[DFT (r2SCAN)] Hf4C2BiS [P-6m2, No. 187]: energy above the convex hull = 17 meV atom⁻¹, crystal binding energy relative to isolated atoms = 6.81 eV atom⁻¹, N(EF) = 0.28 per eV per atom, unenhanced Sommerfeld coefficient γ = 5.36 mJ/(mol K²), volumetric mass density = 12.33 g/cc, spin-orbit-corrected formation energy per atom = -1.063 eV atom⁻¹
[PBEsol + spin-orbit coupling] MgZn2-type ZrRe2: ΔSC = 1.3 meV, relative width of the superconducting gap distribution = 25 %, London length λL = 83 nm, SC coherence length (ξ) = 23 nm, phonon-enhanced Sommerfeld coefficient = 13 mJ/(K² mol of formula units), DOS at EF summed over both spin channels = 0.98 per eV per atom [lab value: Sommerfeld coefficient = 12.9 mJ/(mol K²) (at low temperatures, from the heat capacity, on a polycrystal)]
[DFT (r2SCAN)] BaCuZnAl [R3m]: energy above the convex hull = 17 meV atom⁻¹, crystal binding energy relative to isolated atoms = 3.00 eV atom⁻¹, N(EF) = 0.54 per eV per atom, unenhanced Sommerfeld coefficient γ = 5.08 mJ/(mol K²), volumetric mass density = 5.07 g/cc
[PBEsol+DMFT] NbTiMn4 [F-43m, No. 216], on the lattice of HfTiMn4: Sommerfeld coefficient γ = 46.302 mJ/(mol K²)
[DFT (r2SCAN)] Rh4Sb [I4/m, No. 87]: energy above the convex hull = 60 meV atom⁻¹, crystal binding energy relative to isolated atoms = 5.03 eV atom⁻¹, N(EF) = 1.17 per eV per atom, unenhanced Sommerfeld coefficient γ = 13.85 mJ/(mol K²), volumetric mass density = 11.94 g/cc, spin-orbit-corrected formation energy per atom = -0.161 eV atom⁻¹
[r2SCAN+DMFT at 600 K with a fixed double counting] Co2GaAs [P21, No. 4], double counting: fixed, bands: r2scan, kelvin: 600: share of the density of states projected onto magnetic ions at the poorer gap edge in dynamical mean-field theory (0 if there is no gap or a wide band sets it) = 0.00 %, electronic heat capacity coefficient by DMFT = 2.0 mJ/(mol K²)
[PBEsol+DMFT] VIrSb [F-43m, No. 216], at 2.5 GPa: Sommerfeld coefficient γ = 19.500 mJ/(mol K²)
[DFT (r2SCAN)] U2Ti3Si4 [P21/c, No. 14]: energy above the convex hull = 0.0 meV atom⁻¹, crystal binding energy relative to isolated atoms = 5.50 eV atom⁻¹, N(EF) = 0.81 per eV per atom, unenhanced Sommerfeld coefficient γ = 17.28 mJ/(mol K²), volumetric mass density = 7.64 g/cc, spin-orbit-corrected formation energy per atom = -0.666 eV atom⁻¹
[r2SCAN, harmonic, at constant volume] Cs4(CN)I3 [Cm, No. 8]: r²SCAN-calculated harmonic lattice heat capacity Cv at 298 K = 214.2 J/(mol K)
[DFT (r2SCAN)] La6RuZn2 [Amm2, No. 38]: energy above the convex hull = 54 meV atom⁻¹, crystal binding energy relative to isolated atoms = 3.88 eV atom⁻¹, N(EF) = 1.02 per eV per atom, unenhanced Sommerfeld coefficient γ = 21.60 mJ/(mol K²), volumetric mass density = 6.75 g/cc
[DFT (r2SCAN)] CuGa2-based alloy with site fractions of 1/7 Fe on the Cu sublattice and 1/14 Sb on the Ga sublattice (remark: it fails the test of stability): relative volume of formation = -8.92 %, formation enthalpy = -0.0464 eV/atom, E_hull (compound itself excluded from the hull) = 0.057 eV/atom
[PBEsol+DMFT] CoNiCuAl [F-43m, No. 216], (1 1 0) surface, 7.9 Å film: Sommerfeld coefficient γ = 21.232 mJ/(mol K²)
[DFT (r2SCAN)] La5PdSn2 [Pbam, No. 55]: energy above the convex hull = 0.0 meV atom⁻¹, crystal binding energy relative to isolated atoms = 4.56 eV atom⁻¹, N(EF) = 0.75 per eV per atom, unenhanced Sommerfeld coefficient γ = 14.24 mJ/(mol K²), volumetric mass density = 6.62 g/cc, spin-orbit-corrected formation energy per atom = -0.774 eV atom⁻¹
[DFT (r2SCAN)] Mg2WRh3 [P4/mmm, No. 123]: energy above the convex hull = 90 meV atom⁻¹, crystal binding energy relative to isolated atoms = 4.97 eV atom⁻¹, N(EF) = 0.62 per eV per atom, unenhanced Sommerfeld coefficient γ = 8.70 mJ/(mol K²), volumetric mass density = 10.2 g/cc, spin-orbit-corrected formation energy per atom = -0.348 eV atom⁻¹
[PBEsol+DMFT] Ta2NbPt [Fm-3m]: Sommerfeld coefficient γ = 9.420 mJ/(mol K²)
[DFT (r2SCAN)] ScMgPd6 [P4/mmm, No. 123]: energy above the convex hull = 5 meV atom⁻¹, crystal binding energy relative to isolated atoms = 4.46 eV atom⁻¹, N(EF) = 0.83 per eV per atom, unenhanced Sommerfeld coefficient γ = 15.76 mJ/(mol K²), volumetric mass density = 9.51 g/cc
[DFT (r2SCAN)] SnSi23 [Pm-3n, No. 223]: energy above the convex hull = 150 meV atom⁻¹, crystal binding energy relative to isolated atoms = 4.46 eV atom⁻¹, N(EF) = 0.19 per eV per atom, unenhanced Sommerfeld coefficient γ = 10.8 mJ/(mol K²), volumetric mass density = 2.39 g/cc, spin-orbit-corrected formation energy per atom = 0.151 eV atom⁻¹
[r2SCAN+rVV10] melt-quenched amorphous Si0.38C0.53H0.09 (ρ = 2.538 g/cm³) (remark: a learned potential made the glass): phonon entropy at 300 K = 1.121 k_B per atom, zero-point energy per atom = 124 meV atom⁻¹
[DFT (r2SCAN)] MnRuIrSi [F-43m, No. 216]: energy above the convex hull = 10 meV atom⁻¹, crystal binding energy relative to isolated atoms = 5.91 eV atom⁻¹, N(EF) = 0.36 per eV per atom, unenhanced Sommerfeld coefficient γ = 3.40 mJ/(mol K²), volumetric mass density = 11.97 g/cc, spin-orbit-corrected formation energy per atom = -0.574 eV atom⁻¹
[r2SCAN+rVV10] RbLa2Cl6 [C2/c, No. 15]: energy above the convex hull = 56 meV atom⁻¹, crystal binding energy relative to isolated atoms = 4.51 eV atom⁻¹, N(EF) = 0.11 per eV per atom, unenhanced Sommerfeld coefficient γ = 2.43 mJ/(mol K²), volumetric mass density = 3.39 g/cc
[PBEsol+DMFT] B2 CoSi: Sommerfeld coefficient γ = 6.630 mJ/(mol K²) [lab value: CoSi (P213): Sommerfeld coefficient = 1 mJ/(mol K²) (at a low temperature, from the heat capacity, on a single crystal)]
[DFT (r2SCAN)] Sr2Pd3AsP2 [Immm, No. 71]: energy above the convex hull = 2 meV atom⁻¹, crystal binding energy relative to isolated atoms = 4.18 eV atom⁻¹, N(EF) = 0.30 per eV per atom, unenhanced Sommerfeld coefficient γ = 5.76 mJ/(mol K²), volumetric mass density = 6.63 g/cc
[r2SCAN+rVV10] Ca3MgN2 [C2/m, No. 12]: energy above the convex hull = 60 meV atom⁻¹, crystal binding energy relative to isolated atoms = 3.86 eV atom⁻¹, N(EF) = 0.25 per eV per atom, unenhanced Sommerfeld coefficient γ = 3.54 mJ/(mol K²), volumetric mass density = 2.19 g/cc
[DFT (r2SCAN)] NiIr3Zn4 [I4/mmm, No. 139]: energy above the convex hull = 38 meV atom⁻¹, crystal binding energy relative to isolated atoms = 4.20 eV atom⁻¹, N(EF) = 0.47 per eV per atom, unenhanced Sommerfeld coefficient γ = 8.88 mJ/(mol K²), volumetric mass density = 14.18 g/cc, spin-orbit-corrected formation energy per atom = -0.197 eV atom⁻¹